Calculated properties

cubic NaTl2ScF6 [No. 225] | r²SCAN | formation enthalpy: -3.13 eV/atom
monoclinic Li4CuCl5 [No. 11] | r²SCAN | magnetic moment: 0.00 μ_B/atom
LaGd3O6 [P3m1] | PBE | magnetic moment: 2.10 μ_B/atom
hexagonal Y2ScGa6 [No. 191] | r²SCAN | computed bandgap: 0.00 eV
trigonal LiSmS2 [No. 164] | vdW-DF-cx | crystal density: 4.32 g cm⁻³ | formation energy with respect to competing phases: 79 meV atom⁻¹
rhombohedral PdMgF6 [No. 148] | PBEsol | elastic stiffness c33: 90.45 GPa | elastic stiffness c44: 49.18 GPa | Poisson's ratio νH in the Hill approximation: 0.173 | polycrystalline longitudinal sound velocity: 4.223 km s⁻¹ | transverse elastic wave velocity in the polycrystal: 2.657 km s⁻¹ | Debye temperature ΘD from the average sound velocity: 379.5 K
orthorhombic PtCuAsS2 [No. 36], antimony atom occupying a platinum lattice site, on 1 of 6 sublattice sites | PBEsol | DOS near EF (about ±0.4 eV): 0.231 states/eV per atom
cubic Mg4Rh7P6(111) [No. 229] | RPBE | E_ads(C) from RPBE: 3.50 eV
D022 TiAl3 [I4/mmm] | r²SCAN | lowest optical-branch frequency at the BZ center (negative for an imaginary mode): 206.1 cm-1 | ab-plane electron-phonon resistivity at 300 K: 9.234 uOhm cm | c-axis ρe-ph at 300 K: 10.09 uOhm cm | electron-phonon coupling parameter: 0.169 | electron mean free path at 300 K: 16.05 nm; vs measured: TiAl3 (I4/mmm): resistivity 20 μΩ cm (film, approximate value)
monoclinic MgCr3HfN5 [No. 11] | r²SCAN | crystal density: 7.34 g cm⁻³ | formation energy with respect to competing phases: 23 meV atom⁻¹ | E_coh per atom: 5.41 eV/atom
rhombohedral BaHgF4 [No. 166] | r²SCAN | crystal density: 6.77 g cm⁻³ | formation energy with respect to competing phases: 46 meV atom⁻¹ | E_coh per atom: 3.85 eV/atom
CsCl-type TiRu, P = 4.5 GPa | PBEsol | average volume per atom: 13.9 A^3/atom; vs measured: TiRu (Pm-3m) at ambient pressure: volume 14.47 Å³/atom (diffraction)